First-principles data

| Crystal | Symmetry | System | Theory | Result | experiment |
|---|---|---|---|---|---|
| fluorite-type PtGa2 | Fm-3m | - | GGA-PBEsol | bulk elastic modulus 130 GPa | - |
| KOH (potassium hydroxide) | No. 36 | - | HSE | calculated E_g^dir 5.62 eV | - |
| V2O(PO4) | No. 141 | - | GGA-PBE | V/N 11 Å³ per atom | - |
| Rb2Li2GeO4 | No. 2 | - | HSE | heat of formation -1.9 eV/atom | - |
| LiCuTe | No. 216 | - | r²SCAN | density 5.82 g cm⁻³; signed distance to the hull of all other phases (positive above) 16 meV per atom; atomisation energy per atom 3.20 eV/atom | - |
| HfRuPtSi2 | I-4m2 | - | GGA-PBE | average DOS within approximately ±0.2 eV of the Fermi level 0.360 states/eV per atom | - |
| NaLi3Br4 | No. 221 | - | GGA-PBE | relative permittivity ε_r (electronic contribution, averaged over directions) 3.220; orientationally averaged refractive index in the long-wavelength limit 1.794; birefringence (n_e − n_o) 0.000 | - |
| In2GaAlP4 | No. 115 | - | r²SCAN | calculated minimum direct band gap 1.752 eV | - |
| 2H graphite (carbon) | - | [1-100], [11-20] shear strain component = +3% | HSE | calculated VBM–CBM gap 0.0 eV | unstrained C (graphite, P63/mmc): band gap 0.0 eV (0 K) |
| B3 zinc oxide | - | -3% [111] uniaxial strain | GGA-PBEsol | V/N 12 Å³ per atom | unstrained ZnO (P63mc): volume 11.80 Å³/atom (diffraction) |
| LaSi2P2N7 | No. 31 | - | HSE | calculated VBM–CBM gap 5.1 eV | - |
| PdCu4Zn2 | No. 139 | - | r²SCAN | heat of formation -0.2 eV/atom | - |
| YHfO2N | No. 8 | - | r²SCAN | density 8.08 g cm⁻³; signed distance to the hull of all other phases (positive above) 86 meV per atom; atomisation energy per atom 7.28 eV/atom | - |
| LaFe3Si2 | No. 191 | - | r²SCAN | heat of formation -0.3 eV/atom | - |
| rock-salt SnSb | Fm-3m | - | r2SCAN+rVV10 | total magnetic moment per atom 0.0 μB/atom | - |
| UOs2Be2 | No. 139 | - | r²SCAN | energy of the lowest non-ferromagnetic order relative to the ferromagnetic state 17.1 meV per magnetic atom | - |
| face-centered cubic silver | - | - | r²SCAN | mean magnitude of the group velocity on the Fermi surface 14.69 10⁵ m/s; free-carrier plasma energy averaged over all directions 9.341 eV; bulk resistivity × MFP, directional mean 8.502 10⁻¹⁶ Ω m² | plasma energy 9.1 eV (300 K, infrared Drude fit) |
| PtCu3 | No. 221 | ε_biax = +0.75% in the (111) plane | GGA-PBEsol | wavenumber of the lowest-lying optical phonon at the Brillouin zone centre (negative if imaginary) 138.1 1/cm | - |
| Ag2ReI2Cl4 | No. 139 | - | r2SCAN+rVV10 | total magnetic moment per atom 0.0 μB/atom | - |
| CsHSe | No. 129 | start: HSE06 | G₀W₀@HSE06 | minimum direct G0W0 band gap (HSE06 starting point) 5.17 eV; minimum direct gap minus fundamental gap (G0W0 on HSE06) 0.20 eV | - |
| TmPaO4 | No. 123 | - | r²SCAN | heat of formation -4.1 eV/atom | - |
| GaBP2 | No. 156 | - | PBEsol on HSE06 bands+SOC | μ_h (⊥ c, 300 K) 763.9 cm²/(V s); hole mobility μ_h along [001] at 300 K 393.6 cm²/(V s); hole mobility at 300 K averaged over directions in the strained plane 763.9 cm²/(V s); component of the hole mobility tensor normal to the strained plane at 300 K 393.6 cm²/(V s) | - |
| Co2ZrSi2 | No. 69 | - | GGA-PBEsol | density 6.698 g cm⁻³; nearest-neighbor distance averaged over all atoms 2.350 angstrom; mean nearest-neighbour (NN) distance of zirconium for a coordination number of 16 2.949 angstrom | - |
| PbTi(BO3)2 | No. 148 | - | r2SCAN, on the structure from HSE06 | electronic contribution to the dielectric constant (r2SCAN) 4.65 | - |